DFT results

Within r²SCAN+rVV10, orthorhombic Y2PoSe2 in Immm, orthorhombic is found to have a field gradient Vzz (Y) of 1.25 ×10²¹ V/m², a field gradient's asymmetry (Y) of 0.38, a field gradient Vzz (Po) of -13.6 ×10²¹ V/m², a field gradient's asymmetry (Po) of 0.51, a field gradient Vzz (Se) of 0.85 ×10²¹ V/m² and a field gradient's asymmetry (Se) of 0.19.

orthorhombic lead sulfide in Pnma, orthorhombic (calculated at 300 K) was studied in r²SCAN+rVV10, where its frequency below which heat is carried in 100 nm grains (50%) equals 47 cm-1 and its frequency below which heat is carried in 100 nm grains (90%) equals 173 cm-1.

monoclinic Cs2MgPu2Se6 in C2/m, monoclinic was studied in r²SCAN+rVV10, where its energy above hull equals 58 meV/atom, its cohesive energy equals 4.02 eV/atom, its density equals 5.62 g/cm³ and its formation energy with spin-orbit coupling equals -1.581 eV/atom.

monoclinic Au7Cu2 in C2/m, monoclinic was studied in MACE-MPA-0 (machine-learned potential) (remark: without LO-TO splitting), where its highest zone-center phonon equals 150 cm-1.

Within HSE06 with spin–orbit coupling, n-type conduction in cubic PtIn8O8 in Fm-3m, cubic is found to have a Seebeck coefficient at 300 K (doping 1e+18 per cm³) of -259 μV/K, a Seebeck coefficient at 300 K (doping 1e+19 per cm³) of -98 μV/K and a Seebeck coefficient at 300 K (doping 1e+20 per cm³) of -26 μV/K.

triclinic AgMg2WO6 in P1, triclinic was studied in r²SCAN and HSE06 (remark: signs depend on the cell's orientation), where its piezoelectric stress coefficient (e31) equals 0.41 C/m², its piezoelectric stress coefficient (e32) equals 0.15 C/m², its piezoelectric stress coefficient (e33) equals 0.89 C/m², its piezoelectric stress coefficient (e34) equals 1.15 C/m², its piezoelectric stress coefficient (e35) equals -0.18 C/m² and its piezoelectric stress coefficient (e36) equals -0.12 C/m².

the (201) orthorhombic CoNi2Si3 surface in Cmmm, orthorhombic was studied in r²SCAN, where its work function equals 4.8 eV.

Y5Ni2Au2 in Cmce was studied in r²SCAN, where its states at the Fermi level per eV per atom of its element (Y 4d) equals 0.79, its states at the Fermi level per eV per atom of its element (Ni 3d) equals 0.28 and its states at the Fermi level per eV per atom of its element (Au 5d) equals 0.051.

orthorhombic Pt3Ni3Mg2 in Pmmm, orthorhombic was studied in GGA-PBEsol, where its magnetic moment equals 0.2 μB/atom.

Within r²SCAN, A-type lutetium oxide (remark: without LO-TO splitting) is found to have a highest zone-center phonon of 537 cm-1. Measurements on Lu2O3 (Ia-3) find a highest zone-centre phonon of 612 cm⁻¹ (Raman).

Within r²SCAN, monoclinic CuAu3GaAl in P2_1/m, monoclinic is found to have a quadrupole coupling size (Ga) of 13.2 MHz, a highest NQR line (Ga) of 6.62 MHz, a field gradient Vzz (Al) of -1.71 ×10²¹ V/m², a field gradient's asymmetry (Al) of 0.73, a quadrupole coupling size (Al) of 6.06 MHz and a highest NQR line (Al) of 1.68 MHz.

The point defect Cu_Mg in cubic magnesium sulfide in F-43m, cubic was studied in r²SCAN with HSE06 band edges, where its unpaired electrons (charge +1) equals 2, its unpaired electrons (charge 0) equals 1 and its unpaired electrons (charge -1) equals 0.00.